Crystal, Space group, Case, Method, Result, experiment
RbBiS2, R-3m, -, DFT (PBEsol), softest optical mode frequency at q = 0 (negative if unstable) 54.78 cm^-1; lattice thermal conductivity (κ_xx + κ_yy + κ_zz)/3 at 300 K 1.823 W m-1 K-1; κ_ph(300 K) perpendicular to the c axis 2.027 W m-1 K-1; Tr(κ_L)/3 at 300 K with zero isotopic mass variance 1.827 W m-1 K-1, -
β-zirconium nitride bromide, -, -, r2SCAN+rVV10, calculated bandgap energy 1.73 eV, -
CsFeSiO4, Pna21, -, r2SCAN+U, formation energy per atom -2.45 eV per atom, -
NaCl-type lanthanum monotelluride, -, -, DFT-LDA, elastic constant C44 7.88 GPa; unscreened plasma energy averaged over polarisation directions 5.070 eV; directionally averaged resistivity–mean free path product 13.52 10⁻¹⁶ Ω m²; ν (Hill average) 0.336, -
Al5Th3, Fdd2, -, "the learned potential PET-MAD, at its own relaxed structure and not DFT's", relaxed volume (MLIP only) 25.14 Å³ per atom; MLIP formation energy of the MLIP-relaxed structure -0.310 eV per atom; ML-predicted energy above hull at the ML-relaxed geometry 132 meV per atom, -
Cu3Li2Si, R-3m, -, DFT (PBEsol), logarithmically averaged phonon energy ħω_log 20.8 meV; London penetration depth λ_L in the clean limit 38 nm; clean-limit coherence length 1298 nm; λ_ep⟨(ħω)²⟩ 291 meV², -
RuO2, P42/mnm, +1% uniaxial strain along [110], r2SCAN meta-GGA, average volume per atom 10.5 Å³ per atom, unstrained RuO2 (P42/mnm): volume = 10.46 Å³/atom (diffraction)
CoCuLuO6Sm, R3, -, "a learned potential, at 300 K with vibrations, on a structure that the potential relaxed and DFT didn't", vibrationally corrected equilibrium volume at 300 K (machine learning interatomic potential) 10.67 Å³ per atom, -